Computed values

| compound | space group | case | lab value | method | result |
|---|---|---|---|---|---|
| Rb2WF8 | No. 44 | - | - | HSE06 | computed electronic band gap 5.4 eV |
| BaSrHfZrO6 | No. 4 | electrons in the conduction band | - | r²SCAN+SOC | Seebeck coefficient (1e+18 cm⁻³ doping, 300 K) -482 μV K⁻¹; Seebeck coefficient (1e+19 cm⁻³ doping, 300 K) -291 μV K⁻¹; Seebeck coefficient (1e+20 cm⁻³ doping, 300 K) -139 μV K⁻¹; Seebeck coefficient (1e+21 cm⁻³ doping, 300 K) -53 μV K⁻¹ |
| ZnNi2SbO6 | No. 146 | - | - | r²SCAN+U | DOS at the Fermi level (SOC included) 0.03 per eV per atom |
| La2ThSe5 | No. 62 | - | - | r²SCAN+rVV10 | electron density-of-states effective mass 0.78 mₑ; electron effective density of states (Nc) at room temperature 1.7e+19 per cm³; spacing of the two lowest CBs 0.27 eV; hole effective mass 0.71 mₑ; valence-band density-of-states effective mass 0.71 mₑ; 300 K effective density of valence-band states NV 1.5e+19 per cm³ |
| B1 cerium monophosphide | - | - | ordered moment 0.8 μB (for Ce, at a low temperature) | r²SCAN+rVV10 | on-site magnetic moment m_Ce 0.84 Bohr magnetons |
| MgZrAuIn | No. 47 | - | - | r2SCAN | plasma frequency ωp 4.55 eV; root-mean-square Fermi velocity 5.53 ×10⁵ m/s; interconnect figure of merit ρλ 14.1 ×10⁻¹⁶ Ω m²; smallest intraband plasma frequency 4.19 eV; ħω_p (max) 5.19 eV; ρ × λ (best axis) 10.7 ×10⁻¹⁶ Ω m² |
| KAg3Cd(CN)6 | P312 | - | - | r²SCAN shifted to the HSE06 gap | static refractive index n(0) 1.75; electronic dielectric constant 3.08; index of refraction n for 589 nm light 1.81; Δn (long-wavelength limit) 0.124; birefringence value (Δn) at λ = 589 nm 0.101; Abbe coefficient 17 |
| TiNb5C3 | No. 146 | - | - | PBEsol | DOS near EF (about ±0.4 eV) 0.612 states/eV per atom |
| In3Ga5Se5S3 | P3m1 | -1.5% biaxial strain in the (0001) plane | - | r²SCAN+D3(BJ) | unit-cell parameter a 3.734 Å; unit-cell edge length c 32.61 Å; ρ 4.994 g/cm3; mean distance to the closest neighbouring atom 2.464 Å; d_min(In–first shell) 2.490 Å; maximum distance from In to its first-shell neighbors 2.783 Å |
| Ti9GeO20 | No. 82 | - | - | r²SCAN+U | bulk elastic modulus 197 GPa |
| Ti4TaPd3 | No. 47 | - | - | r2SCAN | bulk elastic modulus 159 GPa |
| RuPt6Ni | No. 123 | - | - | PBEsol | lowest q = 0 optical phonon frequency ν_opt (minus sign if imaginary) 86.56 cm-1 |